PBEsol+U run on MgMnW2O8 in P2, spins up-up-down finished: magnetic moment per atom = 0.14 μB per atom
the study of a defect (r2SCAN+rVV10, against HSE06's band edges) run on ordered Mg0.8Zn0.2Se in R3m, Si replacing Se (SiSe) finished: defect formation energy at mid-gap under the most favorable growth conditions = 3.46 eV
r2SCAN+rVV10 run on K2LaNpS4 in P2/m finished: computed smallest direct gap = 0.98 eV
r2SCAN+U run on SrNiO2 in Pmmn finished: density = 5.63 g/cm3
r2SCAN + SOC run on SrLaAgTe2S in Cmcm finished: Seebeck coefficient at zero doping and 600 K with 1/τ(E) ∝ DOS(E) = -138 μV K⁻¹, Seebeck coefficient at zero doping and 900 K with 1/τ(E) ∝ DOS(E) = -198 μV K⁻¹
r2SCAN with HSE06 band edges run on anatase (TiO2), La replacing Ti (LaTi) finished: emission bandwidth at 300 K for electron capture by a center of charge 0 = 0.72 eV
SevenNet-l3i5 (machine-learned potential) run on Ga2SSeTe in Cm finished: heat of formation = -0.49 eV atom⁻¹
r2SCAN run on TaSi2 in I4/mmm finished: bulk modulus B0 = 192 GPa; vs experiment: TaSi2 (P6422): bulk modulus 192.5 GPa (295 K, resonant ultrasound spectroscopy)
r2SCAN run on BaSr2V2O8 in R-3m, (01-15) surface, ending in 3 O over O finished: energy of occupied surface states above the valence band maximum = 0.20 eV, mean tensile surface stress (τ11 + τ22)/2 = 0.8 N/m
r2SCAN+U run on Ba2CoTeO6 in C2/m finished: mean Ba Bader volume = 22.1 Å^3, mean Co Bader volume = 9.1 Å^3, mean Te Bader volume = 8.3 Å^3, mean O Bader volume = 13.0 Å^3
PET-OMAD-S (machine-learned potential) run on KGeSb in P6_3mc finished: bulk modulus B0 = 27 GPa
r2SCAN run on KCeCu2P2 in P-3m1 finished: solar absorptance of an opaque sample = 64 %, visible transmittance T_vis at a film thickness of 10 nm = 39 %, spectral width of the indefinite-permittivity range = 0.00 eV, interband ε2 averaged over 800–2500 nm = 2.8
DD-PBE0 run on ordered Cd0.25Hg0.25Zn0.5S in I-42m finished: computed minimum direct band gap = 1.883 eV
r2SCAN+rVV10 run on Al3AsP2 in Imm2 finished: density = 2.85 g/cm3, energy relative to competing phases = 3 meV per atom, cohesive energy = 4.26 eV atom⁻¹
r2SCAN run on Sc2MoCr in P4mm (remark: metallic, and in good metals electrons carry most of the heat) finished: Pugh ratio (K/G) = 1.77, longitudinal elastic wave velocity (vl) = 5.03 km/s, transverse speed of sound = 2.85 km/s, mean sound velocity vm = 3.17 km/s, Debye characteristic temperature = 356 K, minimum lattice thermal conductivity κ_min = 0.85 W/(m·K)
r2SCAN run on Pt5InSi (112) in P4/mmm, top layer 2 Pt, then PtInSi finished: mean tensile surface stress (τ11 + τ22)/2 = 3.0 N/m